Simulation summary

Formula, Space group, Case, Theory, Remark, Result, experiment
rock-salt RbH, Fm-3m, -, r²SCAN+rVV10, -, net magnetic moment μ 0.00 Bohr magnetons per atom, -
SrBrCl, Pnma, temperature: 300, "Boltzmann equation in PET-MAD, on a structure that the potential relaxed and DFT didn't", -, "orientationally averaged κph at T = 300 K from the BTE with MLIP force constants 1.06 W/m·K; lattice thermal conductivity along the most conductive direction at 300 K from the Boltzmann transport equation with a machine-learned potential 1.12 W/m·K; κL along the lowest-κ direction at 300 K (MLIP, BTE) 0.97 W/m·K; ratio of κL along the most conductive direction to that along the least conductive at 300 K (Boltzmann transport, ML interatomic potential) 1.15; mean phonon thermal conductivity κph at 300 K for isotopically pure material (Boltzmann transport, machine-learned force field) 1.07 W/m·K; mean frequency-normalised phonon linewidth at 300 K from MLIP-based Boltzmann transport 3.7 %", -
rock-salt PbTe, Fm-3m, +1% isotropic strain within the (001) plane, GGA-PBEsol, -, minimum optical phonon frequency ω_min at the Γ point (imaginary modes negative) 30.41 1/cm, -
MoSiO₄, Cmmm, -, GGA-PBE, -, bulk elastic modulus 270 GPa, -
Ac₃In, Pm-3m, "wavelength: 532, thickness: 10", "PBEsol, from the optical spectrum", -, plasma frequency of the conduction electrons 4.26 eV, -
Fr₂PdBr₂Cl₂, Pmm2, -, the RPA on the volume (on PBEsol's orbitals), -, V0 (RPA) 40.24 A^3/atom, -
wolframite-type GaTaO4, P2/c, -, DD-RSH-CAM with spin-orbit coupling, -, calculated energy gap 6.41 eV, "band gap 4.61 eV (powder, diffuse reflectance)"
BN, P-6m2, "2D sheet, 4 ML", rev-vdW-DF2, -, energy of cleavage 0.39 J/m², -
hexagonal La₂O₂S, -, +2.4% isotropic strain within the (0001) plane, r²SCAN, -, calculated energy gap 3.43 eV, -
PdTeSe, P3m1, -, GGA-PBEsol, -, enthalpy of formation -0.36 eV atom⁻¹, -
Mg3Sb2, P-4m2, -, BEEF-vdW, -, density 3.46 g/cm3, "Mg3Sb2 (α, P-3m1): density 4.01 g/cm³ (calculated from X-ray cell)"
AuCu3-type YIn3, Pm-3m, -, r²SCAN, -, ħω_p (minimum over directions) 6.41 eV; largest principal value of the plasma frequency tensor 6.41 eV; vF (rms) 8.79 10⁵ m/s; ρ × λ 11.4 10⁻¹⁶ Ω m²; (ρλ)_min (best transport axis) 11.4 10⁻¹⁶ Ω m²; (ρλ)_max (worst axis) 11.4 10⁻¹⁶ Ω m², -
Cr2CuH2, I4/mmm, -, GGA-PBEsol, -, density 7.13 g/cm3; DOS(EF) 0.53 per eV per atom, -
OsPS, P2₁/c, -, HSE06, -, calculated direct band gap 2.49 eV, -
Lu2IrPt, Fm-3m, -, GGA-PBE, -, bulk elastic modulus 134 GPa, -
BaAg2GeSe4, I222, -, "an independent-particle absorption spectrum (r²SCAN+rVV10, shifted to HSE06's gap)", -, 589 nm birefringence 0.255; real part of the complex refractive index at 589 nm 2.92; calculated optical absorption edge minus bandgap 1.32 eV, -
Mg4ZrN4, P-43m, +1% biaxial strain in the (001) plane, rVV10, -, hole effective mass (harmonic mean over directions) 1.250 m0, -
willemite-II Si₃N₄, I-43d, "N-site O, with 12.5% oxygen", GGA-PBEsol, -, calculated largest energy gap near the Fermi level 3.088 eV; calculated HOMO-LUMO gap 0.000 eV, undoped Si3N4 (amorphous): band gap 5.0 eV (stoichiometric)
GeP, P6₃/mmc, -, r²SCAN+rVV10, -, calculated energy gap 0.00 eV, GeP (C2/m): band gap 0.9 eV
BaBr₂, Pbca, -, an estimate of Eu²⁺'s light (r²SCAN+U ΔSCF and a learned potential's force constants), -, estimated Stokes shift of the Eu²⁺ emission 0.15 eV; estimated Eu²⁺ emission bandwidth at 300 K 148 meV, -
Pd₃TlInSe₂, R-3m, -, GGA-PBE, -, enthalpy of formation -0.39 eV atom⁻¹, -
WMoS₂Se₂, Pm, "2D sheet, 2 ML", PET-OMAD-S+D3(BJ) (machine-learned potential), -, energy of cleavage 0.92 J/m², -
antifluorite Na₂S, -, -, PBE+D3(BJ), -, V/N 22.4 A^3/atom, volume 23.39 Å³/atom (diffraction)
rock-salt SnAs, Fm-3m, -, GGA-PBEsol, doubtful, electron-phonon coupling strength λ 0.463, "electron–phonon coupling constant 0.62 (by McMillan's formula, from transport and heat capacity measurements)"
ScZnPO, R-3m, -, r²SCAN+rVV10, -, density 4.50 g/cm3; signed distance to the hull of all other phases (positive above) 85 meV atom⁻¹; atomisation energy per atom 5.01 eV atom⁻¹, -
RuP₄H₄, C2/c, -, r²SCAN, -, density 3.38 g/cm3; signed distance to the hull of all other phases (positive above) 49 meV atom⁻¹; atomisation energy per atom 3.49 eV atom⁻¹, -
Sr₃SnSeS₃, Pmn2₁, -, r²SCAN, -, electron effective mass 0.22 m0, -
AuBe5-type ZrNi₅, -, -, r²SCAN, -, density 8.70 g/cm3; signed distance to the hull of all other phases (positive above) 0 meV atom⁻¹; atomisation energy per atom 5.13 eV atom⁻¹; DOS(EF) 0.68 per eV per atom, -
CsSbSe₂, R-3m, -, r²SCAN+rVV10, -, net magnetic moment μ 0.00 Bohr magnetons per atom, -
hexagonal close-packed Mg, -, at 2 GPa, LAK, -, Fermi-surface average of vF 10.43 10⁵ m/s, -
RbNbMoO₆, Ima2, -, r²SCAN, -, V/N 15.7 A^3/atom, -
Cs2Au3Zn3, P3m1, -, r²SCAN+rVV10, -, V/N 28.5 A^3/atom, -